Calculated properties

r²SCAN gives Na3AcPu2S6 [C2/m] a net spin moment of 0.00 μB per atom.
optB88-vdW gives FeNiGe(10-10) [P63/mmc, No. 194] (d_slab = 10.4 Å) (remark: not the ground state) a net spin moment of 0.83 μB per atom.
GGA-PBEsol gives VRhSb [F-43m] a net spin moment of 0.33 μB per atom.
r²SCAN+rVV10 predicts that C28H28N2NiO2S4 [P-1, No. 2] has a net spin moment of 0.03 μB per atom.
LDA (VWN) predicts that CoNi3Ag2 [P2/m, No. 10] has a net spin moment of 0.54 μB per atom.
r²SCAN+U gives CoFe(PO4)F [Cc, No. 9] a net spin moment of 0.00 μB per atom.
r²SCAN0 gives cerium hexaboride [Pm-3m, No. 221] a net spin moment of 0.15 μB per atom.
r²SCAN gives Zr6Co2Ag [Immm, No. 71] a net spin moment of 0.00 μB per atom.
r²SCAN+rVV10 gives Sr4NpN4 [C2/m, No. 12] a net spin moment of 0.00 μB per atom.
r²SCAN gives MoRu [P-3m1, No. 164] a net spin moment of 0.00 μB per atom.
GGA-PBEsol predicts that CrB-type manganese monoboride has a net spin moment of 0.81 μB per atom. Measurements on MnB (Cmcm) find a saturation moment per atom of 0.77 μB (10 K, vibrating-sample magnetometry).
r²SCAN+rVV10 gives vanadium monotelluride [P4/nmm, No. 129] a net spin moment of 0.00 μB per atom.